We ran HSE06 + SOC on hole carriers in monoclinic Cu2Ga2Te3Se (C2) and found that its S at carrier concentration 1e+18 cm⁻³ and T = 900 K is 612 μV/K, its S at carrier concentration 1e+19 cm⁻³ and T = 900 K is 416 μV/K, its S at carrier concentration 1e+20 cm⁻³ and T = 900 K is 230 μV/K and its S at carrier concentration 1e+21 cm⁻³ and T = 900 K is 97 μV/K.
When monoclinic Sn3GeSe4 (Pm) (-1.5% uniaxial strain along [010]) is calculated with SCAN+rVV10, the calculated energy band gap is 0.6 eV.
We ran r2SCAN+rVV10 on W(110)/TiB(101) (FeB type) and found that its work of interfacial separation per unit area is 4.48 J/m², its work of adhesion (capped at twice the metal surface energy) is 4.48 J/m², its angle of contact is 82 deg and its interlayer distance at the interface is 1.82 Å.
We ran r²SCAN on Mg3Pt2In (Fd-3m) and found that its reflectance at 450 nm is 54 %, its reflectance at 550 nm is 65 %, its reflectance at 633 nm is 65 % and its reflectance at 650 nm is 65 %.
When RbCuFe2Cl8 (C2/m) is calculated with r2SCAN+U+rVV10, the shortest Fe–Cl distance is 2.21 Å, the shortest Cu–Cl distance is 2.37 Å and the shortest Rb–Cl distance is 3.29 Å.
We ran r2SCAN with HSE06 band edges on interstitial Ni in rhombohedral BaTiO3 (R3m) (remark: further charges may be stable) and found that its ε(+1/0) − Ev is 3.82 eV.
When calcium ferrite-type MgAl2O4 (Pnma) is calculated with r²SCAN, the stiffness matrix element C44 is 131 GPa, the stiffness matrix element C55 is 121 GPa and the stiffness matrix element C66 is 97.5 GPa.
We ran GGA-PBEsol on tetragonal Pb5S2SeTe2 (I4mm) and found that its softest optical mode frequency at q = 0 (negative if unstable) is -49.04 1/cm.
We ran r2SCAN+rVV10 on monoclinic Ba8Rh2N (C2/m) and found that its calculated energy band gap is 0.0 eV.
When orthorhombic CaPt3O6 (Cmmm) is calculated with HSE06 + SOC, the intrinsic Saa(600 K) is -984 μV/K, the intrinsic Saa(900 K) is -718 μV/K, the Seebeck tensor component Sbb at 600 K without doping is -1009 μV/K, the Seebeck tensor component Sbb at 900 K without doping is -744 μV/K, the c-axis Seebeck coefficient αc (undoped, T = 600 K) is 833 μV/K and the c-axis Seebeck coefficient αc (undoped, T = 900 K) is 551 μV/K.
When CaFeAl11 (C2/m) is calculated with r²SCAN, the stiffness matrix element C11 is 157 GPa, the stiffness matrix element C12 is 45.5 GPa, the stiffness matrix element C13 is 53.5 GPa, the stiffness matrix element C22 is 149 GPa, the stiffness matrix element C23 is 62.1 GPa and the stiffness matrix element C33 is 111 GPa.
We ran r²SCAN on Ba3ScRhO6 (R-3c) (at 300 K) and found that its median mean free path of heat-carrying phonons is 30 nm, its v_median of heat-carrying phonons is 2.7 km s⁻¹ and its τ_median of heat-conducting phonons is 11 ps.
When trigonal K2AgHgAsSe (P-3m1) is calculated with r2SCAN+rVV10, the shear modulus G is 20 GPa and the Young's modulus of elasticity is 50 GPa.
We ran r²SCAN on Y5NbN6 (C2/m) and found that its stiffness matrix element C46 is 7.8 GPa.
When orthorhombic La2Sn5 (Cmmm) is calculated with r2SCAN+rVV10, the shear modulus G is 33 GPa and the Young's modulus of elasticity is 84 GPa.
When monoclinic AlB2N3 (C2/m) is calculated with vdW-DF, the calculated minimum direct band gap is 3.265 eV.
We ran r2SCAN+rVV10 on monoclinic Ba2(CN2)ICl (Cm) and found that its effective mass of holes normal to the (100) plane is 7.9 m_e, its hole effective mass along b is 11 m_e and its c-axis hole mass mh,c is 33 m_e.
When orthorhombic Rb2KTiCl6 (Immm) is calculated with r2SCAN+U+rVV10 shifted to the HSE06 gap, the n (E ∥ a, λ = 589 nm) is 1.70, the index of refraction along b at a wavelength of 589 nm is 1.69 and the c-axis refractive index at 589 nm is 1.68.
We ran r2SCAN+rVV10 on triclinic NSe2 (P1) and found that its calculated logarithmic volume derivative of the minimum direct bandgap is 0.94 eV and its bulk modulus B is 4.8 GPa.
We ran GGA-PBEsol on orthorhombic Ba5In4Te4S7 (Imm2) and found that its atomic volume is 31 Å^3/atom. Measurements on Ba5In4Te4S7 (Imm2) find a volume of 31.43 Å³/atom (293 K, diffraction).
When amorphous Ge-Se-Te-Sb (31 at.% Se, 21 at.% Te and 16 at.% Sb, balance Ge) is calculated with r2SCAN+rVV10 (remark: a learned potential made the glass; this method failed its lab check; its conductivities tend to be low), the kAF (T = 100 K) is 0.156 W/mK, the kAF (T = 150 K) is 0.164 W/mK, the kAF (T = 200 K) is 0.168 W/mK, the kAF (T = 250 K) is 0.169 W/mK, the kAF (T = 400 K) is 0.171 W/mK and the kAF (T = 500 K) is 0.171 W/mK.
We ran r²SCAN on orthorhombic Cs2Co3S4 (Ibam) and found that its magnetic moment is 0.0 μB/atom.
When P42/n Zr3Ge(100) on Fm-3m Cu(100) is calculated with r2SCAN+rVV10, the interface separation energy is 3.24 J/m², the minimum interfacial distance is 2.51 Å and the ΔΦ (film relative to the substrate) is -1.12 eV.
When Ag vacancy in La3AgSiSe7 (P63) is calculated with r2SCAN with HSE06 band edges, the zero-phonon line (ZPL) for electron capture at q = 0 is 1.79 eV, the relaxation energy for electron capture in charge state 0 is 0.41 eV, the average phonon energy for electron capture in charge state 0 is 14 meV, the free-to-bound emission peak (radiative electron capture, initial q = 0) is 1.38 eV and the spectral width of the emission at T = 300 K (e⁻ capture, initial q = 0) is 0.35 eV.